Simulation summary

- Fe4NiAl8 (I4/mmm): r2SCAN formation enthalpy -0.31 eV atom⁻¹
- CsHgScSe3 (No. 11): r2SCAN ion-clamped dielectric constant 6.32
- RbCrH2O (No. 166): r2SCAN magnetization M 0.00 μB per atom
- KCu3Se3 (No. 223): r2SCAN volume per atom 22.1 Å³/atom
- In2AlP2As (P3m1), (11-20) surface, 8.3 Å film: HSE06@PBE computed VBM–CBM gap 2.01 eV
- WMo3N2 (No. 44), +3% biaxial strain parallel to (001): PBEsol computed VBM–CBM gap 0.00 eV
- face-centered cubic Ti: LDA volume per atom 16.1 Å³/atom; vs observed: Ti (P63/mmc): volume = 17.64 Å³/atom (diffraction)
- Te2Se (100) (No. 5), 7.2 Å slab: PBEsol computed direct band gap 0.846 eV